Compound; Space group; System; experiment; Method; Remark; Result
rock-salt europium selenide; -; -; bulk modulus 48 GPa (cubic); r2SCAN+rVV10; -; bulk elastic modulus 50 GPa
half-Heusler TiNiPb; F-43m; -; -; PET-OMat-S+D3(BJ) (machine-learned potential); -; "polycrystalline longitudinal elastic wave velocity vl 4.479 km/s; aggregate shear-wave velocity VS 2.377 km/s; elastic-constant Debye temperature TD 303.4 K"
Sn3GeO5; P2_1; -; -; r2SCAN+SOC; -; "intrinsic conductivity normalised by the scattering time τ along the axis of highest σ at 900 K 7.7e-05 ×10¹⁸ per Ω m s; second-largest principal value of intrinsic σ/τ at 900 K 5.8e-05 ×10¹⁸ per Ω m s; smallest principal value of intrinsic σ/τ at 900 K 4.6e-05 ×10¹⁸ per Ω m s"
C13H14CoN2O8S2; P-1; -; -; r2SCAN+rVV10; -; net magnetic moment μ 0.07 μB/atom
Na2MnBr2Cl2; Cmmm; -; -; r2SCAN+U+rVV10; -; "avg. Bader charge (Na) 0.88 e; avg. Bader charge (Mn) 1.39 e; avg. Bader charge (Br) -0.74 e; avg. Bader charge (Cl) -0.83 e"
zinc selenide; -; uniaxially strained by +3% along [001], zero transverse strain; unstrained ZnSe (zinc blende, F-43m): highest zone-centre phonon 205 cm⁻¹ (powder, 300 K, Raman scattering); SOGGA; without LO-TO splitting; top zone-centre optical mode 203 cm^-1
Y3Cu4Ge4; Immm; -; -; r2SCAN; -; "average QTAIM atomic volume of Y 15.8 Å^3; average QTAIM atomic volume of Cu 16.2 Å^3; average QTAIM atomic volume of Ge 21.8 Å^3"
NaPrTe2; Fd-3m; (100)-oriented surface, NaPrTe2 termination above NaPrTe2, from the bulk band edges; -; HSE06; 4f levels left out; valence band maximum below the vacuum level 5.17 eV
Zr2Rh5Pt; Pbam; -; -; r2SCAN; -; E_form -0.83 eV per atom
zinc telluride; -; Cl substituting for Te (Cl_Te); -; r2SCAN+rVV10 with HSE06 band edges; further charges may be stable; "ZPL for capture of a valence-band hole (initial charge state -1) 1.19 eV; lattice reorganization energy λ (h⁺ capture, initial q = -1) 0.52 eV; average phonon energy ⟨ħω⟩ for hole trapping at a defect of charge -1 18 meV; classical activation energy for non-radiative capture of a hole by the defect with charge -1 0.22 eV; free-to-bound emission peak (radiative hole capture, initial q = -1) 0.68 eV; PL FWHM (300 K, hole capture, initial charge -1) 0.39 eV"
phosphorene/SnSe vdW heterojunction; -; -; -; r2SCAN+rVV10 with HSE06 band edges; -; Ec(top layer) - Ec(bottom layer) -0.574 eV
PtTi; P213; -; -; LDA (VWN); -; computed energy band gap 0.00 eV